When Cs2Cu3O4 (R-3m) is calculated with the learned potential PET-MAD, at its own relaxed structure and not DFT's, the volume in a learned potential, at its own relaxed structure is 17.96 Å³ per atom, the formation energy in a learned potential, at its own relaxed structures is -0.880 eV per atom and the energy above rivals in a learned potential, at its own relaxed structures is 158 meV per atom.

We ran PET-OMat-S (machine-learned potential) on Sb substituting for Pd in Li2CdPd (Fm-3m) (1 in 8) and found that its substitution energy is 0.02 eV.

We ran r2SCAN on RbMnSb2 (P4/nmm) and found that its formation energy is -0.37 eV per atom.

We ran HSE06 on RbTlS (P4/nmm) and found that its calculated band gap is 1.46 eV.

When CNTa2 (R-3m) (compare: mixture) is calculated with RPBE, the volume in RPBE is 11.26 Å³ per atom and the formation energy in RPBE is -0.665 eV per atom.

When Pb2MoWO8 (I-4) is calculated with vdW-DF2, the energy of mixing from PbWO4 and PbMoO4 in the I41/a structure is 0.164 meV/atom.

We ran PBE+D3(BJ) on Mo3WS8 (Pmm2) and found that its density is 5.823 g/cm³, its mean distance to the nearest neighbour is 2.400 Å, its lattice constant a is 3.150 Å, its lattice constant b is 12.08 Å, its lattice constant c is 5.456 Å and its mean distance from the W site to its 6 nearest neighbours is 2.403 Å.

We ran PET-OMAD-S (machine-learned potential) on N3SSc4 (Pm-3m) and found that its shear modulus (Hill average) is 135.1 GPa, its Young's modulus (Hill average) is 318.6 GPa, its highest zone-centre vibration of the computed cell is 581.4 cm⁻¹, its energy of mixing from ScS and ScN in the Fm-3m structure is 246.4 meV/atom, its Poisson's ratio (Hill average) is 0.179 and its longitudinal speed of sound in a polycrystal is 9.084 km/s.

We ran r2SCAN on Cl3CsSr (Im-3) and found that its volume is 36.0 Å³ per atom.

When fluorite-type Cl2Sr (+2% biaxial strain parallel to (001)) is calculated with PBE+D3(BJ), the volume is 28.9 Å³ per atom. Experiment gives unstrained Cl2Sr (Fm-3m) a volume of 28.30 Å³/atom (diffraction).

When Bi3Cl10Te2 (P-1) is calculated with r2SCAN+rVV10, the lowest optical vibration is 20 cm⁻¹ and the highest vibration at Γ, with the longitudinal shift is 312 cm⁻¹.

When Na2O3Ti (C2/m) is calculated with r2SCAN, the formation energy is -2.65 eV per atom. As measured, Na2O3Ti (phase not stated) has a formation enthalpy of -1576.1 kJ/mol (298 K).